{"compound": "orthorhombic La5IrAg2", "space_group": "Pbam", "method": "r2SCAN meta-GGA", "field gradient Vzz (Ag) [×10²¹ V/m²]": 4.77, "field gradient's asymmetry (Ag)": 0.57}
{"compound": "monoclinic SrCo2NiF8", "space_group": "P2/m", "method": "HSE06 hybrid DFT", "remark": "not the ground state", "magnetic moment [μB/atom]": 0.7}
{"compound": "wurtz-stannite Ag2ZnSiS4", "method": "r2SCAN meta-GGA", "remark": "signs depend on the cell's orientation", "piezoelectric strain coefficient (d15) [pC/N]": -7.3, "piezoelectric strain coefficient (d24) [pC/N]": -14.6, "piezoelectric strain coefficient (d31) [pC/N]": -0.5, "piezoelectric strain coefficient (d32) [pC/N]": -4.9, "piezoelectric strain coefficient (d33) [pC/N]": 5.2}
{"compound": "tetragonal MgPt6Al", "space_group": "P4/mmm", "system": "neutral Mg_Pt center (next to 4 Al and 8 Pt), 32-atom cell", "method": "rev-vdW-DF2", "density of states within about 0.4 eV of the Fermi level [states/eV per atom]": 0.633}
{"compound": "monoclinic NaPbMnCl6", "space_group": "C2", "method": "r²SCAN+U+rVV10", "field gradient Vzz (Mn) [×10²¹ V/m²]": -2.18, "field gradient's asymmetry (Mn)": 0.05, "quadrupole coupling size (Mn) [MHz]": 17.4, "highest NQR line (Mn) [MHz]": 5.21}
{"compound": "cubic Ru2NbAl", "space_group": "Fm-3m", "system": "p-type conduction", "method": "HSE06 + SOC", "highest power factor over relaxation time (with a coefficient of at least 100 microvolt per K, 300 K) [×10¹⁰ W/(m K² s)]": 9.0, "highest power factor over relaxation time (with a coefficient of at least 100 microvolt per K, 600 K) [×10¹⁰ W/(m K² s)]": 41}
{"compound": "wurtz-stannite AgCd2GaSe4", "space_group": "Pmn21", "lab value": "band gap = 1.7 eV (293 K, optical absorption edge)", "method": "HSE06 hybrid DFT", "calculated band gap [eV]": 1.5}
{"compound": "tetragonal PbGe7", "space_group": "P-4m2", "method": "HSE06 hybrid DFT", "remark": "without LO-TO splitting", "highest zone-center phonon [cm-1]": 282}